{"compound": "tetragonal PbO", "space_group": "P4₂/mnm, No. 136", "experimental value": "PbO (P4/nmm): volume 19.64 Å³/atom (2 K, diffraction)", "method": "hybrid DFT (HSE06)", "volume [Å³ per atom]": 19.7}
{"compound": "Na2HfI6", "space_group": "R-3", "system": "sheet, 1 layer", "method": "HSE06+D3", "cleavage energy [J/m²]": 0.12}
{"compound": "trigonal LiCdAl₃Si₃O₁₂", "space_group": "P3̄, No. 147", "system": "(0001) slab, on: cation", "method": "DFT (r2SCAN)", "adsorption energy of H2O on a metal or metalloid ion [eV]": -1.03, "adsorption energy of NH3 on a metal or metalloid ion [eV]": -1.27, "adsorption energy of H2O on a metal or metalloid ion less that of NH3 [eV]": 0.24}
{"compound": "BeGeAs2", "space_group": "I-42d", "system": "Ge on Be's site, in the growth that favours it most", "method": "r²SCAN with HSE06 band edges", "remark": "further charges may be stable", "formation energy with Fermi level at valence band top (charge +2) [eV]": 0.03, "formation energy with Fermi level at valence band top (charge +1) [eV]": 1.20, "formation energy with Fermi level at valence band top (charge 0) [eV]": 2.46}